ordered ScMg0.5Zn1.5 (P-3m1) | DFT (r2SCAN) | bulk modulus B: 76 GPa
ordered Ba0.5Sr0.5CuP (P-3m1) | DFT (r2SCAN) | bulk modulus B: 68 GPa
yttrium sulfide (Y3S4) (Cmmm) | DFT (r2SCAN) | bulk modulus B: 68 GPa
CdIn2GeN4 (I-42m) | DFT (r2SCAN) | bulk modulus B: 150 GPa
gold barium bismuth arsenide (Au8Ba2Bi3As) (Pm) | MACE-MPA-0 (machine-learned potential) (remark: doubtful: it relaxed to a cell whose proportions differ from the given one's by over 8%) | bulk modulus B: 37 GPa
Ge20Si3 (Pm-3n) | DFT (r2SCAN) | bulk modulus B: 65 GPa
hafnium titanium cobalt telluride (Hf3Ti3CoTe2) (P-62m) | DFT (r2SCAN) | bulk modulus B: 128 GPa
intermetallic Sc4MgPd3 (P4/mmm) | DFT (r2SCAN) | bulk modulus B: 96 GPa
nickel chromium sulfide (NiCr5S8) (P2/m) | DFT (r2SCAN) | bulk modulus B: 82 GPa
chalcopyrite ZnGeP2 (I-42d) | DFT (r2SCAN) | bulk modulus B: 84 GPa; vs experimental value: bulk modulus 79 GPa (energy-dispersive x-ray diffraction in a diamond anvil cell)
intermetallic Os2TaGa (Fm-3m) | DFT (PBEsol) | bulk modulus B: 293 GPa
ordered TaTeSe1.5S1.5 (C2), 2/2 SL | PET-MAD-S 1.6 (machine-learned potential) | bulk modulus B: 31 GPa
intermetallic RhPtCu2 (C2/m) | DFT (r2SCAN) | bulk modulus B: 216 GPa
iridium bromide (IrBr3) (C2/m) | r2SCAN+rVV10 | bulk modulus B: 27 GPa
CaPt4Ag (F-43m) | DFT (PBEsol) | bulk modulus B: 173 GPa
strontium cobalt rhodium silicide (Sr2CoRhSi2) (P-4m2) | r2SCAN+rVV10 | bulk modulus B: 42 GPa
intermetallic LaMgCuZn (F-43m) | DFT (r2SCAN) | bulk modulus B: 60 GPa
HfZrAs2S2 (Imm2) | DFT (r2SCAN) | bulk modulus B: 110 GPa
ordered InP0.5As0.25Sb0.25 (P3m1) | DFT (r2SCAN) | bulk modulus B: 57 GPa
K3P6N11 (P4132) | DFT (r2SCAN) | bulk modulus B: 64 GPa
YSiS (P4/nmm) | DFT (r2SCAN) | bulk modulus B: 91 GPa
ReSTe (P63mc) | r2SCAN+D3(BJ) | bulk modulus B: 49 GPa
V2SnC MAX phase | DFT (r2SCAN) | bulk modulus B: 138 GPa
scandium silver selenide (ScAgSe2) (P-421m) | DFT (r2SCAN) | bulk modulus B: 65 GPa